DFT results

GaAu (space group Pnma); r2SCAN meta-GGA; energy above hull 0.0 meV/atom; cohesive energy 3.35 eV/atom; states at Fermi level 0.24 per eV per atom; unenhanced Sommerfeld coefficient 1.16 mJ/(mol K²); density 12.48 g/cm³; formation energy with spin-orbit coupling -0.236 eV/atom
CaY3Mg6 (space group P21/m); r2SCAN meta-GGA; energy above hull 41 meV/atom; cohesive energy 2.55 eV/atom; states at Fermi level 0.65 per eV per atom; unenhanced Sommerfeld coefficient 15.2 mJ/(mol K²); density 2.76 g/cm³
RuY₂Si (space group Amm2); r2SCAN meta-GGA; energy above hull 53 meV/atom; cohesive energy 5.46 eV/atom; states at Fermi level 0.54 per eV per atom; unenhanced Sommerfeld coefficient 5.08 mJ/(mol K²); density 5.81 g/cm³
Co₃Si (space group I4/mmm); PBEsol+DMFT; electronic heat capacity coefficient γ 35.660 mJ/(mol K²)
K6CdF8 (space group Fm-3m); r2SCAN meta-GGA; vibrational entropy (50 K) 45 J/(mol K); vibrational entropy (100 K) 156 J/(mol K); vibrational entropy (200 K) 350 J/(mol K); vibrational entropy (298 K) 484 J/(mol K); vibrational entropy (600 K) 735 J/(mol K); vibrational entropy (1000 K) 926 J/(mol K)
CeYPt2 (space group Amm2); r2SCAN meta-GGA; energy above hull 7 meV/atom; cohesive energy 6.14 eV/atom; states at Fermi level 0.92 per eV per atom; unenhanced Sommerfeld coefficient 8.72 mJ/(mol K²); density 11.19 g/cm³; formation energy with spin-orbit coupling -1.242 eV/atom
NiY₁₀Si₅ (space group Fmm2); r2SCAN meta-GGA; energy above hull 45 meV/atom; cohesive energy 4.98 eV/atom; states at Fermi level 0.65 per eV per atom; unenhanced Sommerfeld coefficient 24.6 mJ/(mol K²); density 4.69 g/cm³
Mo₄Nb₂Hf₂₆C₁₉N₁₃ (space group P4/mmm); r2SCAN, harmonic, at constant volume; harmonic heat capacity at 298 K by r2SCAN 1210 J/(mol K)
TiCrAgS₄ (space group I2₁2₁2₁); r2SCAN meta-GGA; vibrational entropy (50 K) 21.0 J/(mol K); vibrational entropy (100 K) 63.0 J/(mol K); vibrational entropy (200 K) 142.8 J/(mol K); vibrational entropy (298 K) 202.3 J/(mol K); vibrational entropy (600 K) 317.8 J/(mol K); vibrational entropy (1000 K) 405.3 J/(mol K)
LaPd3Se4 (space group Pm-3n); r2SCAN meta-GGA; energy above hull 0.0 meV/atom; cohesive energy 4.29 eV/atom; states at Fermi level 0.41 per eV per atom; unenhanced Sommerfeld coefficient 7.76 mJ/(mol K²); density 7.25 g/cm³
Ga₁₂Pt₇Sr₂ (space group P-6); r2SCAN meta-GGA; energy above hull 20 meV/atom; cohesive energy 4.43 eV/atom; states at Fermi level 0.27 per eV per atom; unenhanced Sommerfeld coefficient 13.4 mJ/(mol K²); density 10.74 g/cm³; formation energy with spin-orbit coupling -0.726 eV/atom
Zr(SeO3)2 (space group P21/c); r2SCAN meta-GGA; vibrational entropy (50 K) 26.1 J/(mol K); vibrational entropy (100 K) 68.4 J/(mol K); vibrational entropy (200 K) 145.8 J/(mol K); vibrational entropy (298 K) 207.9 J/(mol K); vibrational entropy (600 K) 341.1 J/(mol K); vibrational entropy (1000 K) 449.1 J/(mol K)
VMnP₂O₇ (space group C2); r2SCAN+U; vibrational entropy (50 K) 11 J/(mol K); vibrational entropy (100 K) 45 J/(mol K); vibrational entropy (200 K) 118 J/(mol K); vibrational entropy (298 K) 183 J/(mol K); vibrational entropy (600 K) 330 J/(mol K); vibrational entropy (1000 K) 458 J/(mol K)
MgZn₂As₂O₈ (space group P2₁/c); r2SCAN meta-GGA; isochoric heat capacity (50 K) 40 J/(mol K); isochoric heat capacity (100 K) 105 J/(mol K); isochoric heat capacity (200 K) 190 J/(mol K); isochoric heat capacity (298 K) 238 J/(mol K); isochoric heat capacity (600 K) 294 J/(mol K); isochoric heat capacity (1000 K) 312 J/(mol K)
SnPd₃Sb₂ (space group P2₁/m); r2SCAN meta-GGA; energy above hull 80 meV/atom; cohesive energy 3.82 eV/atom; states at Fermi level 0.44 per eV per atom; unenhanced Sommerfeld coefficient 6.18 mJ/(mol K²); density 9.27 g/cm³; formation energy with spin-orbit coupling -0.371 eV/atom
A15 V3Ir (space group Pm-3n), +3% uniaxial strain along [001]; PBEsol+DMFT; electronic heat capacity coefficient γ 8.448 mJ/(mol K²)
La₆SrTe₈ (space group Fm-3m); r2SCAN+rVV10; energy above hull 16 meV/atom; cohesive energy 5.02 eV/atom; states at Fermi level 0.35 per eV per atom; unenhanced Sommerfeld coefficient 12.2 mJ/(mol K²); density 6.00 g/cm³; formation energy with spin-orbit coupling -1.860 eV/atom
YScMg6 (space group P4/mmm); r2SCAN meta-GGA; energy above hull 5 meV/atom; cohesive energy 2.36 eV/atom; states at Fermi level 0.49 per eV per atom; unenhanced Sommerfeld coefficient 9.28 mJ/(mol K²); density 2.47 g/cm³
orthorhombic RuB₂; PBEsol+DMFT; electronic heat capacity coefficient γ 1.482 mJ/(mol K²); vs experimental value: Sommerfeld coefficient 1.65 mJ/(mol K²) (from 0.085 to 3 K, from the heat capacity, on a polycrystal)
Pt₄Rh₄V (space group I4/mmm); PBEsol+DMFT; electronic heat capacity coefficient γ 19.431 mJ/(mol K²)
Nb₃LiO₈ (space group C2/c); r2SCAN meta-GGA; isochoric heat capacity (50 K) 25 J/(mol K); isochoric heat capacity (100 K) 85 J/(mol K); isochoric heat capacity (200 K) 176 J/(mol K); isochoric heat capacity (298 K) 224 J/(mol K); isochoric heat capacity (600 K) 275 J/(mol K); isochoric heat capacity (1000 K) 290 J/(mol K)
PaNiLa₂S₅ (space group Cmc2₁); r2SCAN meta-GGA; energy above hull 81 meV/atom; cohesive energy 5.75 eV/atom; states at Fermi level 0.14 per eV per atom; unenhanced Sommerfeld coefficient 2.97 mJ/(mol K²); density 6.12 g/cm³; formation energy with spin-orbit coupling -2.009 eV/atom
La2NiPt4Si3 (space group P-4m2); r2SCAN meta-GGA; energy above hull 63 meV/atom; cohesive energy 5.98 eV/atom; states at Fermi level 0.69 per eV per atom; unenhanced Sommerfeld coefficient 16.3 mJ/(mol K²); density 10.99 g/cm³; formation energy with spin-orbit coupling -1.041 eV/atom
La3Pt4P4 (space group Immm); r2SCAN meta-GGA; energy above hull 95 meV/atom; cohesive energy 5.68 eV/atom; states at Fermi level 0.33 per eV per atom; unenhanced Sommerfeld coefficient 8.5 mJ/(mol K²); density 10.15 g/cm³; formation energy with spin-orbit coupling -1.294 eV/atom
TiZrCSe (space group R3m); PBEsol+DMFT; electronic heat capacity coefficient γ 1.304 mJ/(mol K²)
Bi₂Ca₆PS (space group P2₁/c); r2SCAN+rVV10; energy above hull 95 meV/atom; cohesive energy 3.82 eV/atom; states at Fermi level 0.27 per eV per atom; unenhanced Sommerfeld coefficient 6.5 mJ/(mol K²); density 3.97 g/cm³; formation energy with spin-orbit coupling -1.306 eV/atom
Ca5Mg2Zn (space group Pbam); r2SCAN meta-GGA; energy above hull 42 meV/atom; cohesive energy 1.99 eV/atom; states at Fermi level 0.82 per eV per atom; unenhanced Sommerfeld coefficient 15.44 mJ/(mol K²); density 2.01 g/cm³
NbB₃ (space group R-3m); PBEsol+DMFT; electronic heat capacity coefficient γ 4.104 mJ/(mol K²)
Ni₃Mg₂Si₅ (space group Cmc2₁); r2SCAN meta-GGA; energy above hull 85 meV/atom; cohesive energy 4.36 eV/atom; states at Fermi level 0.25 per eV per atom; unenhanced Sommerfeld coefficient 6.0 mJ/(mol K²); density 4.50 g/cm³
Al₂CuCo (space group Cmme); PBEsol+DMFT; electronic heat capacity coefficient γ 1.236 mJ/(mol K²)
OsIrRbO₆ (space group Imma); r2SCAN meta-GGA; energy above hull 45 meV/atom; cohesive energy 4.87 eV/atom; states at Fermi level 0.50 per eV per atom; unenhanced Sommerfeld coefficient 10.62 mJ/(mol K²); density 7.29 g/cm³; formation energy with spin-orbit coupling -1.220 eV/atom
PtTi₂ (space group I4/mmm); PBEsol+DMFT; electronic heat capacity coefficient γ 4.233 mJ/(mol K²)